Computed values

| Compound | Space group | System | Theory | Result | observed |
|---|---|---|---|---|---|
| Co₂ZrMg | Fm-3m | - | DFT-PBEsol | lattice constant a 6.089 Å | - |
| Be3Al2Si6O18 | P6/mcc | - | SCAN | lattice constant a 9.197 Å; lattice constant c 9.193 Å | a = 9.208, c = 9.175 Å (beryl, synthetic) |
| C15 Fe₂Lu | - | - | optB86b-vdW | lattice constant a 7.059 Å | a = 7.222 Å (C15 Cu2Mg type) |
| tetragonal AuCsBr₃ perovskite | I4/mmm | -1.6% (001) biaxial strain | DFT-r2SCAN | lattice constant a 7.671 Å; lattice constant c 11.53 Å; density 5.575 g/cm³; mean distance to the nearest neighbour 2.753 Å; shortest distance from Au to its first shell of neighbours 2.457 Å; longest distance from Au to its first shell of neighbours 2.487 Å | unstrained AuCsBr3 (tetragonal distorted perovskite, I4/mmm): a = 7.787 Å (single crystal, 298 K, single-crystal X-ray diffraction) |
| CrMoN2 | P4/mmm | at 3 GPa | DFT-PBEsol | lattice constant a 2.971 Å; lattice constant c 4.166 Å; density 7.944 g/cm³; mean distance to the nearest neighbour 2.083 Å; shortest distance from Mo to its first shell of neighbours 2.083 Å; longest distance from Mo to its first shell of neighbours 2.101 Å | - |
| Li2HgBr4 | I-4 | - | DFT-HSE06 | lattice constant a 5.928 Å; lattice constant c 12.00 Å; density 4.207 g/cm³; mean distance to the nearest neighbour 2.554 Å; mean distance from Li to its 4 nearest neighbours 2.540 Å | - |
| hafnon (HfSiO₄) | - | under an applied pressure of 20 GPa | DFT-r2SCAN | lattice constant a 6.389 Å; lattice constant c 5.855 Å; density 7.519 g/cm³; mean distance to the nearest neighbour 1.669 Å; shortest distance from O to its first shell of neighbours 1.595 Å; longest distance from O to its first shell of neighbours 1.595 Å | HfSiO4 (hafnon, zircon type, I41/amd) at ambient pressure: density = 7 g/cm³; HfSiO4 (zircon-type tetragonal, I41/amd): a = 6.572, c = 5.963 Å (earlier structure determination) |
| NaH | Fm-3m | - | r2SCAN+D4 | lattice constant a 4.781 Å | a = 4.89 Å (rock salt) |
| Rh₂GdSi₂ | I4/mmm | - | r2SCAN0 | lattice constant a 4.029 Å; lattice constant c 9.954 Å | a = 4.042, c = 9.986 Å (ThCr2Si2-type tetragonal, powder X-ray diffraction) |
| B2 RuV | - | Mo dopant on a Ru site, substitution level 1/16 | DFT-r2SCAN | lattice constant a 2.990 Å; mean distance from the doped site to its 8 nearest neighbours 2.512 Å; change in volume per atom 0.387 % | - |
| PtRh₃Ca₂ | R-3m | under an applied pressure of 2.5 GPa | DFT-r2SCAN | lattice constant a 5.282 Å; lattice constant c 13.10 Å; density 9.193 g/cm³; mean distance to the nearest neighbour 2.797 Å; shortest distance from Pt to its first shell of neighbours 2.663 Å; longest distance from Pt to its first shell of neighbours 2.663 Å | - |
| ZrAl2 | P6/mmm | -1.5% uniaxial strain along [1-100] | DFT-r2SCAN | lattice constant a 4.362 Å; lattice constant c 3.212 Å; density 4.512 g/cm³; mean distance to the nearest neighbour 2.669 Å; shortest distance from Zr to its first shell of neighbours 2.972 Å; longest distance from Zr to its first shell of neighbours 3.212 Å | unstrained ZrAl2 (P63/mmc): density = 4.561 g/cm³ (X-ray density) |